Simulation summary

We ran PET-OMat-S (machine-learned potential) on Al4N2PAs (I-4) and found that its mean lattice thermal conductivity at 300 K is 37.63 W/(m K), its lattice thermal conductivity across the c axis at 300 K is 39.56 W/(m K), its lattice thermal conductivity along the c axis at 300 K is 33.78 W/(m K) and its mean lattice thermal conductivity at 300 K with a single isotope of each element is 37.64 W/(m K).

When Sn3HfO8 (C2/m) is calculated with PET-OMat-S (machine-learned potential), the mean lattice thermal conductivity at 300 K is 19.68 W/(m K) and the mean lattice thermal conductivity at 300 K with a single isotope of each element is 20.19 W/(m K).

When BaO (P63/mmc) is calculated with PET-OMAD-S (machine-learned potential), the mean lattice thermal conductivity at 300 K is 5.525 W/(m K), the lattice thermal conductivity across the c axis at 300 K is 5.175 W/(m K), the lattice thermal conductivity along the c axis at 300 K is 6.225 W/(m K) and the mean lattice thermal conductivity at 300 K with a single isotope of each element is 5.539 W/(m K). As measured, BaO (Fm-3m) has a thermal conductivity of 3 W/(m K) (300 K, experimental value quoted from Landolt-Börnstein) and a thermal conductivity of 3 W/(m K) (ceramic, 298 K).

When CaO2Sr (P4/nmm) ((4,4) superlattice) is calculated with PET-MAD-S 1.6 (machine-learned potential), the mean lattice thermal conductivity at 300 K is 6.674 W/(m K), the lattice thermal conductivity across the c axis at 300 K is 7.070 W/(m K), the lattice thermal conductivity along the c axis at 300 K is 5.882 W/(m K) and the mean lattice thermal conductivity at 300 K with a single isotope of each element is 6.702 W/(m K).

When Co2LiNaO4 (R-3m) ((2,2) superlattice) is calculated with r2SCAN meta-GGA, the mean lattice thermal conductivity at 300 K is 26.82 W/(m K), the lattice thermal conductivity across the c axis at 300 K is 36.99 W/(m K), the lattice thermal conductivity along the c axis at 300 K is 6.488 W/(m K) and the mean lattice thermal conductivity at 300 K with a single isotope of each element is 27.14 W/(m K).

When GeSeSnTe (R3m) (under an applied pressure of 1 GPa) is calculated with PET-OMat-S (machine-learned potential), the mean lattice thermal conductivity at 300 K is 1.928 W/(m K), the lattice thermal conductivity across the c axis at 300 K is 2.088 W/(m K), the lattice thermal conductivity along the c axis at 300 K is 1.608 W/(m K) and the mean lattice thermal conductivity at 300 K with a single isotope of each element is 1.951 W/(m K).

When Hf2SSe3 (P-3m1) is calculated with PET-OMat-S+D3(BJ) (machine-learned potential), the mean lattice thermal conductivity at 300 K is 5.725 W/(m K), the lattice thermal conductivity across the c axis at 300 K is 7.539 W/(m K), the lattice thermal conductivity along the c axis at 300 K is 2.097 W/(m K) and the mean lattice thermal conductivity at 300 K with a single isotope of each element is 5.769 W/(m K).

We ran PET-OMat-S+D3(BJ) (machine-learned potential) on Al2C2Ca (P-3m1) (under an applied pressure of 8 GPa) and found that its mean lattice thermal conductivity at 300 K is 39.03 W/(m K), its lattice thermal conductivity across the c axis at 300 K is 44.86 W/(m K), its lattice thermal conductivity along the c axis at 300 K is 27.37 W/(m K) and its mean lattice thermal conductivity at 300 K with a single isotope of each element is 40.23 W/(m K).